Calculated properties

r²SCAN+U+rVV10 gives Na₂GaTiCl₆ in P1 a DOS effective mass md* of the conduction band of 3.4 m_e, a 300 K effective density of conduction-band states NC of 1.5e+20 cm⁻³, a gap to the next-higher conduction band in the same spin channel of 0.03 eV, an energy separation to the opposite-spin conduction band minimum of 0.62 eV, a hole effective mass of 2.3 m_e and a DOS effective mass m*_DOS (holes) of 1.6 m_e.
r²SCAN with HSE06 band edges gives a Te monovacancy in marcasite-type RuTe₂ in Pnnm (remark: further charges may be stable) an E_ZPL (hole capture, initial charge -2) of 0.67 eV, a relaxation energy for hole capture in charge state -2 of 0.06 eV, a photoluminescence peak energy for radiative recombination of a valence-band hole with the defect in charge state -2 of 0.61 eV and a PL FWHM (300 K, hole capture, initial charge -2) of 0.13 eV.
r²SCAN+rVV10 gives AgGa2AsSe2 in I-4m2 a phononic thermal conductivity κph parallel to the crystallographic a axis at 300 K from the BTE at the r2SCAN level of 2.19 W m-1 K-1, a lattice thermal conductivity along the b axis at 300 K (BTE, r2SCAN) of 2.19 W m-1 K-1, a lattice thermal conductivity along the c axis at 300 K (BTE, r2SCAN) of 0.71 W m-1 K-1, a phonon MFP at 50% of cumulative κL at 300 K from the Boltzmann transport equation with r2SCAN of 9.5 nm, a Tr(κL)/3 of the isotopically pure material at 300 K (BTE, r2SCAN functional) of 1.72 W m-1 K-1 and a 4-phonon to total scattering rate ratio for heat-carrying modes (phonon BTE, r2SCAN, 300 K) of 27.0 %.
DFT-LDA predicts that BiFeO₃ in R3m has a DOS within ~0.2 eV of EF of 0.864 states/eV per atom, a near-EF spin polarization of -62.25 % and a maximum local spin moment of 3.172 μ_B. Experiment gives BiFeO3 (rhombohedrally distorted perovskite, R3c) an ordered moment of 4.11 μB (single crystal, for Fe).
r²SCAN predicts that Li₂HgPb₅ in Cmcm has a theoretical fundamental gap including spin–orbit effects of 0.00 eV.
r²SCAN predicts that RhGa2 in Pnma has an Im ε_inter at ħω = 3 eV of 18 and an Im ε_inter at ħω = 5 eV of 13.
r²SCAN gives Na₄InNp₃S₈ in R-3m an In magnetic moment of 0.04 μ_B and a Np magnetic moment of 3.61 μ_B.
r²SCAN+rVV10 gives LaCuSiTe₄ in P4/nmm a net magnetic moment μ of 0.00 μ_B/atom.
a dielectric-dependent hybrid+SOC predicts that the junction between CaSnO₃ and Sr₀.₅Pb₀.₅Sn₀.₅Ti₀.₅O₃ on Sr₀.₅Pb₀.₅Sn₀.₅Ti₀.₅O₃(001) (remark: this method failed a lab check: barrier for electrons) has a barrier height for electrons going from CaSnO₃ to Sr₀.₅Pb₀.₅Sn₀.₅Ti₀.₅O₃ of 0.474 eV.
HSE gives Sn₈Ge₃Si in P-4 a theoretical direct gap Eg^dir of 1.06 eV.
r²SCAN gives Li₂PbGeSe₂S₂ in C2 an energy above hull (E_hull) of 13 meV per atom, an atomisation energy per atom of 3.50 eV atom⁻¹, a volumetric mass density of 4.70 g cm⁻³ and a SOC-corrected formation energy of -0.870 eV atom⁻¹.
r²SCAN+U gives W4MoO12 in P1 an energy above hull (E_hull) of 127 meV per atom and a volumetric mass density of 7.99 g cm⁻³.